Computed values

GGA-PBEsol predicts that WRu2Zn (P4/mmm) has a formation enthalpy of -0.08 eV atom⁻¹.
r2SCAN shifted to the HSE06 gap predicts that magnesium tantalate (P321) has a refractive index perpendicular to the c axis at 589 nm of 2.14 and an index of refraction along c at a wavelength of 589 nm of 2.23. When MgTa2O6 (P42/mnm) is measured, the refractive index is 2.07 (in the basal plane, direct focusing in a polarizing microscope) and the refractive index is 2.18 (along c, direct focusing in a polarizing microscope).
r²SCAN gives Sc6InP2Se3 (C2/m) a bare Drude plasma energy of 2.92 eV, a minimum principal-axis bare plasma energy ħω_p,min of 2.45 eV, an energy of the lowest-lying plasmon of 17.57 eV, a fraction of incident sunlight absorbed by an opaque specimen of 56 %, a daylight transmittance of a 10 nm film of 46 % and a hyperbolic bandwidth of 0.00 eV.
r2SCAN+rVV10 predicts that amorphous La oxynitride with 13% N (remark: a learned potential made the glass) has a phonon heat capacity C_v(100 K) in the harmonic approximation of 0.176 J/g·K, a phonon heat capacity C_v(150 K) in the harmonic approximation of 0.241 J/g·K, a phonon heat capacity C_v(200 K) in the harmonic approximation of 0.282 J/g·K, a phonon heat capacity C_v(250 K) in the harmonic approximation of 0.308 J/g·K, a phonon heat capacity C_v(300 K) in the harmonic approximation of 0.325 J/g·K and a phonon heat capacity C_v(400 K) in the harmonic approximation of 0.344 J/g·K.
r²SCAN gives Ti4CuGaN2 (P-6m2) a bulk resistivity times mean free path along the axis where the product is largest of 20.2 ×10⁻¹⁶ Ω m².
r²SCAN gives copper cadmium germanium sulfide (I-42m) a germanium 4p occupation number per atom of 2.2, a sulfur 3p occupation number per atom of 4.8 and a sulfur 3p band centre (filled states only, valence band top at zero) of -4.06 eV.
r²SCAN gives Mn4Zn5 (I4/mmm) a Drude plasma frequency of 4.20 eV, a Fermi-surface rms average of v_F of 4.91 ×10⁵ m/s, a ρ_0λ product of 14.4 ×10⁻¹⁶ Ω m², a lowest free-carrier plasma energy of 3.73 eV, a maximum plasma frequency of 5.00 eV and a best-axis ρλ of 10.2 ×10⁻¹⁶ Ω m².
r2SCAN+rVV10 predicts that rhombohedral KLaTe2(0001)/orthorhombic La3TaO7(110) has an interfacial work of separation of 1.23 J/m², a minimum atom–atom distance between film and substrate of 2.52 Å and an interfacial dipole shift of -0.96 eV.
r2SCAN+U and HSE06 predicts that Sr4FeNbO8 (Cmmm) has a centre of the most intense infrared absorption band of 322 cm^-1, an absolute infrared intensity of the most intense band of 3159 km/mol, a total integrated IR intensity of 15222 km/mol and an ω_LO,max of 756 cm^-1.
r²SCAN gives Ni4SnSiO8 (F-43m) (at 2 GPa) a V/N of 10.1 Å³ per atom.
r²SCAN predicts that MgRh4Zn2Sn (R-3m) has a tin 5p occupation number per atom of 2.8 and a normalized first moment of the occupied Sn 5p projected density of states about E_F of -4.17 eV.
r²SCAN gives Hf4InN (P2/m) a CIELAB lightness of 77, an a* value of 1, a colour coordinate b* of 4 and a C* value in CIELAB color space of 4.